Computed values

[HSE06] NaPSn (space group P6_3mc, No. 186): computed electronic band gap = 1.03 eV; vs experimental value: band gap = 0.95 eV (powder, diffuse reflectance)
[PBE+D3] 2H-SnS2 (space group P-3m1), +2% biaxial strain in the (0001) plane: hole conductivity effective mass (directional harmonic mean) = 0.347 mₑ, total energy per atom referenced to zero strain = 7.610 meV atom⁻¹, average in-plane normal stress (+ tensile, − compressive) = 2.536 GPa
[r2SCAN] Hf6NiSb2 (space group P-62m, No. 189): shear modulus = 78 GPa, Young's modulus of elasticity = 195 GPa
[r2SCAN] K4BeP2 (space group R-3m): theoretical density = 1.68 g/cm3, ΔE vs. competing phases = -64 meV atom⁻¹, cohesive energy per atom = 2.52 eV atom⁻¹
[revPBE] hcp Ag (space group P63/mmc), +3% uniaxial strain along [1-100]: minimum optical phonon frequency ω_min at the Γ point (imaginary modes negative) = 68.98 cm⁻¹
[revPBE] cubic columbium carbide, under biaxial strain of -0.8% in the (001) plane: DOS near EF (about ±0.2 eV) = 0.368 states/eV per atom, mean Fermi velocity ⟨vF⟩ = 8.047 10⁵ m/s, total energy per atom referenced to zero strain = 3.327 meV atom⁻¹, average in-plane normal stress (+ tensile, − compressive) = -5.745 GPa
[r2SCAN] PTc3 (space group I-42m, No. 121): theoretical density = 9.95 g/cm3, ΔE vs. competing phases = -25 meV atom⁻¹, cohesive energy per atom = 5.92 eV atom⁻¹, density of states at the Fermi level = 0.64 per eV per atom
[r2SCAN] MgO8PdS2 (space group P2_1/c, No. 14): volume per atom = 11.6 Å^3/atom
[optB88-vdW] CsRhSb (space group P4/nmm, No. 129): theoretical density = 5.42 g/cm3, density of states at the Fermi level = 0.70 per eV per atom
[r2SCAN+D4] 1T-platinum(IV) selenide (space group P-3m1, No. 164): exfoliation energy per unit area = 19.6 meV/Å², IP of the freestanding monolayer = 5.94 eV, 2D magnetization M2D of a freestanding layer = 0 μB per nm², computed offset of the lowest direct gap above the band gap Eg in a free-standing single layer = 0.23 eV, computed bulk-to-monolayer band-gap widening = 1.58 eV
[HSE06] RbNaSeO3 (space group P63mc): computed electronic band gap = 6.01 eV
[EAM (force field)] Ti3W5 (space group R32, No. 155): B0 = 198 GPa